NiSn2F6 [P-3] | HSE | theoretical lowest direct bandgap 4.71 eV | theoretical E_g^SOC 4.70 eV
CaMgC [Pnma] | r²SCAN+rVV10 | theoretical lowest direct bandgap 1.21 eV
K₅US₅ [C2/m] | HSE | theoretical lowest direct bandgap 2.61 eV
InCl [Fm-3m] | optB86b-vdW | theoretical lowest direct bandgap 1.35 eV
Ga₂Te₅ [I4/m] | HSEsol | theoretical lowest direct bandgap 1.48 eV | volumetric mass density 6.04 g/cm^3 | decomposition energy ΔE_d (compound minus competing phases) -13 meV per atom [experiment: density 5.85 g/cm³ (tetragonal); Ga2Te5 (I4/m): smallest direct gap 1.36 eV (film, optical absorption corrected for scattering)]
Cs₃Rb₂OsO₆ [C2/m] | HSE | theoretical lowest direct bandgap 1.38 eV
Na2Au2UTe4 [C2/m] | HSE | theoretical lowest direct bandgap 0.84 eV
NbO₂(NO₃) [P-1] | HSE | theoretical lowest direct bandgap 4.44 eV | theoretical E_g^SOC 3.88 eV
La₂BN₃ [Pmmn] | r²SCAN | theoretical lowest direct bandgap 2.16 eV
Sr₂GaGeP [P2₁/m] | HSE | theoretical lowest direct bandgap 0.88 eV | theoretical E_g^SOC 0.39 eV
Ag₃ScCl₆ [R-3] | HSE | theoretical lowest direct bandgap 4.34 eV | theoretical E_g^SOC 4.24 eV
CaAl2Ge2O8 [P-3] | HSE | theoretical lowest direct bandgap 5.78 eV | theoretical E_g^SOC 5.67 eV
Na2MoO4 [Fd-3m] | HSE | theoretical lowest direct bandgap 5.99 eV [experiment: optical gap 4.57 eV (absorption edge from [F(R)hv]^2 plot, UV-Vis diffuse reflectance)]
ZnAl2GeSb4 [I-42m] | HSE06+D3 | theoretical lowest direct bandgap 1.23 eV | theoretical E_g^SOC 0.68 eV | volumetric mass density 5.08 g/cm^3 | decomposition energy ΔE_d (compound minus competing phases) 26 meV per atom
Cs₂LiAmI₆ [Fm-3m] | HSE | theoretical lowest direct bandgap 1.64 eV
C₁₄H₁₃N₃O₇ [P-1] | HSE | theoretical lowest direct bandgap 3.02 eV | theoretical E_g^SOC 2.99 eV